NdRu2P2 (1 0 0) surface (space group I4/mmm), 4.0 Å slab by PBEsol+DMFT (remark: not the ground state) => electronic heat capacity coefficient γ 10.950 mJ/(mol K²)
YIn$_{5}$ intermetallic (space group Cmmm) by r2SCAN meta-GGA => energy above hull 76 meV/atom, cohesive energy 2.96 eV/atom, states at Fermi level 0.47 per eV per atom, unenhanced Sommerfeld coefficient 6.72 mJ/(mol K²), density 7.30 g/cm³
strontium cobalt nitride (SrCoN) (space group Pnma) by r2SCAN meta-GGA => energy above hull 31 meV/atom, cohesive energy 4.33 eV/atom, states at Fermi level 0.24 per eV per atom, unenhanced Sommerfeld coefficient 1.68 mJ/(mol K²), density 4.87 g/cm³
cobalt oxide (CoO$_{2}$) (space group R$\bar{3}$m), two-dimensional crystal, thickness 1 layer by PBEsol+DMFT => electronic heat capacity coefficient γ 28.500 mJ/(mol K²)
ruthenium molybdenum silicide (Ru$_{2}$MoSi) (space group P4/mmm) by r2SCAN meta-GGA => energy above hull 0.0 meV/atom, cohesive energy 6.10 eV/atom, states at Fermi level 0.52 per eV per atom, unenhanced Sommerfeld coefficient 4.84 mJ/(mol K²), density 10.09 g/cm³
manganese boride (Mn$_{3}$B$_{4}$) (space group Immm) by r2SCAN meta-GGA => volume at 300 K 8.24 Å³/atom, density at 300 K 5.99 g/cm³, static bulk modulus 232 GPa, bulk modulus at 0 K 223 GPa, bulk modulus at 300 K 220 GPa, heat capacity at constant pressure at 300 K 121.8 J/(mol K) [experiment: volume = 8.24 Å³/atom (diffraction), density = 6.12 g/cm³]
C$_{4}$H$_{6}$O$_{6}$Zn (space group P2$_{1}$/c) by r2SCAN+rVV10 => isochoric heat capacity (50 K) 34 J/(mol K), isochoric heat capacity (100 K) 87 J/(mol K), isochoric heat capacity (200 K) 148 J/(mol K), isochoric heat capacity (298 K) 194 J/(mol K), isochoric heat capacity (600 K) 287 J/(mol K), isochoric heat capacity (1000 K) 345 J/(mol K)
Y$_{2}$IrAu intermetallic (space group P4/mmm) by r2SCAN meta-GGA => energy above hull 13 meV/atom, cohesive energy 5.60 eV/atom, states at Fermi level 0.53 per eV per atom, unenhanced Sommerfeld coefficient 5.04 mJ/(mol K²), density 10.95 g/cm³, formation energy with spin-orbit coupling -0.897 eV/atom
calcium titanium oxide (CaTi$_{2}$O$_{4}$) (space group Cmcm) by PBEsol+DMFT => electronic heat capacity coefficient γ 10.654 mJ/(mol K²)
Sr$_{2}$Pd$_{3}$GaSn$_{4}$ intermetallic (space group P$\bar{4}$m2) by r2SCAN meta-GGA => energy above hull 35 meV/atom, cohesive energy 3.85 eV/atom, states at Fermi level 0.39 per eV per atom, unenhanced Sommerfeld coefficient 9.2 mJ/(mol K²), density 7.33 g/cm³, formation energy with spin-orbit coupling -0.666 eV/atom
manganese rhodium aluminum boride (Mn$_{2}$Rh$_{5}$AlB$_{2}$) (space group P4/mbm) by r2SCAN meta-GGA => energy above hull 0.0 meV/atom, cohesive energy 5.63 eV/atom, states at Fermi level 0.28 per eV per atom, unenhanced Sommerfeld coefficient 6.6 mJ/(mol K²), density 9.00 g/cm³
Ca$_{2}$Au$_{3}$Ga intermetallic (space group Pmm2) by r2SCAN meta-GGA => energy above hull 17 meV/atom, cohesive energy 3.63 eV/atom, states at Fermi level 0.52 per eV per atom, unenhanced Sommerfeld coefficient 7.32 mJ/(mol K²), density 9.21 g/cm³, formation energy with spin-orbit coupling -0.761 eV/atom
CoZn8 (space group I4/mmm) by r2SCAN meta-GGA => energy above hull 79 meV/atom, cohesive energy 1.81 eV/atom, states at Fermi level 0.24 per eV per atom, unenhanced Sommerfeld coefficient 5.04 mJ/(mol K²), density 8.00 g/cm³
Fe6ZrGe4 (space group R-3m) by PBEsol+DMFT (remark: not the ground state) => electronic heat capacity coefficient γ 275.7 mJ/(mol K²)
Ag3 Eu1 P2 S8 (space group C2/c) by r2SCAN meta-GGA => energy above hull 2 meV/atom, cohesive energy 3.55 eV/atom, states at Fermi level 0.54 per eV per atom, unenhanced Sommerfeld coefficient 17.8 mJ/(mol K²), density 4.14 g/cm³
zinc nitride (Zn$_{3}$N$_{2}$) (space group Ia$\bar{3}$) by r2SCAN meta-GGA => isochoric heat capacity (50 K) 24.5 J/(mol K), isochoric heat capacity (100 K) 54.5 J/(mol K), isochoric heat capacity (200 K) 87.5 J/(mol K), isochoric heat capacity (298 K) 104.0 J/(mol K), isochoric heat capacity (600 K) 118.5 J/(mol K), isochoric heat capacity (1000 K) 122.5 J/(mol K) [experiment: heat capacity = 107.5 J/(mol K) (cubic, Tl2O3 type)]
demicheleite-(Br) (BiSBr) by r2SCAN+rVV10 => vibrational entropy (50 K) 24.9 J/(mol K), vibrational entropy (100 K) 55.5 J/(mol K), vibrational entropy (200 K) 98.1 J/(mol K), vibrational entropy (298 K) 125.7 J/(mol K), vibrational entropy (600 K) 176.7 J/(mol K), vibrational entropy (1000 K) 214.8 J/(mol K) [experiment: standard entropy = 133.9 J/(mol K) (298 K, from decomposition pressure functions)]
lithium lead iodide (LiPbI$_{3}$) (space group Cmc2$_{1}$) by r2SCAN+rVV10, harmonic, at constant volume => harmonic heat capacity at 298 K by r2SCAN 120.5 J/(mol K)
tungsten oxide (WO$_{3}$) (space group P2$_{1}$2$_{1}$2$_{1}$) by r2SCAN meta-GGA => vibrational entropy (50 K) 4.8 J/(mol K), vibrational entropy (100 K) 18.4 J/(mol K), vibrational entropy (200 K) 48.8 J/(mol K), vibrational entropy (298 K) 75.2 J/(mol K), vibrational entropy (600 K) 132.4 J/(mol K), vibrational entropy (1000 K) 180.4 J/(mol K) [experiment: WO3 (P21/c): standard entropy = 75.9 J/(mol K) (298 K)]
La8 O1 P3 Te4 (space group R$\bar{3}$m) by r2SCAN+rVV10 => energy above hull 96 meV/atom, cohesive energy 5.56 eV/atom, states at Fermi level 0.43 per eV per atom, unenhanced Sommerfeld coefficient 16.2 mJ/(mol K²), density 6.19 g/cm³, formation energy with spin-orbit coupling -1.975 eV/atom
LaAg3In2 (space group Cmmm) by r2SCAN meta-GGA => energy above hull 4 meV/atom, cohesive energy 3.23 eV/atom, states at Fermi level 0.40 per eV per atom, unenhanced Sommerfeld coefficient 5.70 mJ/(mol K²), density 8.45 g/cm³
CrNiPt$_{14}$ intermetallic (space group P4/mmm) by r2SCAN meta-GGA => energy above hull 10 meV/atom, cohesive energy 5.59 eV/atom, states at Fermi level 1.35 per eV per atom, unenhanced Sommerfeld coefficient 50.7 mJ/(mol K²), density 19.76 g/cm³, formation energy with spin-orbit coupling -0.103 eV/atom
Co$_{4}$Ni intermetallic (space group Immm) by PBEsol+DMFT => electronic heat capacity coefficient γ 67.80 mJ/(mol K²)
yttrium gold silicide (Y$_{5}$Au$_{2}$Si$_{2}$) (space group Cmce) by r2SCAN meta-GGA => energy above hull 34 meV/atom, cohesive energy 4.93 eV/atom, states at Fermi level 0.71 per eV per atom, unenhanced Sommerfeld coefficient 15.12 mJ/(mol K²), density 6.83 g/cm³, formation energy with spin-orbit coupling -0.857 eV/atom
strontium palladium indium nitride (Sr$_{8}$Pd$_{3}$In$_{4}$N$_{5}$) (space group Immm) by r2SCAN meta-GGA => energy above hull 65 meV/atom, cohesive energy 3.64 eV/atom, states at Fermi level 0.43 per eV per atom, unenhanced Sommerfeld coefficient 20.4 mJ/(mol K²), density 5.51 g/cm³
scandium iridium gallium silicide (Sc$_{2}$Ir$_{4}$GaSi$_{3}$) (space group P$\bar{4}$m2) by r2SCAN meta-GGA => energy above hull 73 meV/atom, cohesive energy 6.30 eV/atom, states at Fermi level 0.59 per eV per atom, unenhanced Sommerfeld coefficient 13.8 mJ/(mol K²), density 10.47 g/cm³, formation energy with spin-orbit coupling -0.949 eV/atom
zirconium zinc arsenide (Zr$_{6}$ZnAs$_{2}$) (space group P$\bar{6}$2m) by r2SCAN meta-GGA => energy above hull 21 meV/atom, cohesive energy 5.37 eV/atom, states at Fermi level 0.56 per eV per atom, unenhanced Sommerfeld coefficient 11.88 mJ/(mol K²), density 7.01 g/cm³
iron cobalt silicide (FeCoSi) (space group P$\bar{6}$2m), (10$\bar{1}$0) surface plane, thickness t = 5.1 Å by PBEsol+DMFT => electronic heat capacity coefficient γ 28.224 mJ/(mol K²)
NbAu4 (space group C2/m) by PBEsol+DMFT => electronic heat capacity coefficient γ 15.245 mJ/(mol K²)
Mo$_{3}$Ru$_{3}$AgAl intermetallic (space group Pmm2) by PBEsol+DMFT => electronic heat capacity coefficient γ 25.216 mJ/(mol K²)
OsBr2Cl8 (space group C2/m) by r2SCAN+rVV10 => energy above hull 30 meV/atom, cohesive energy 2.41 eV/atom, states at Fermi level 0.26 per eV per atom, unenhanced Sommerfeld coefficient 6.7 mJ/(mol K²), density 3.46 g/cm³, formation energy with spin-orbit coupling -0.408 eV/atom
Sr$_{2}$PdSn$_{2}$ intermetallic (space group C2/m) by r2SCAN meta-GGA => energy above hull 29 meV/atom, cohesive energy 3.62 eV/atom, states at Fermi level 0.48 per eV per atom, unenhanced Sommerfeld coefficient 5.65 mJ/(mol K²), density 5.95 g/cm³, formation energy with spin-orbit coupling -0.774 eV/atom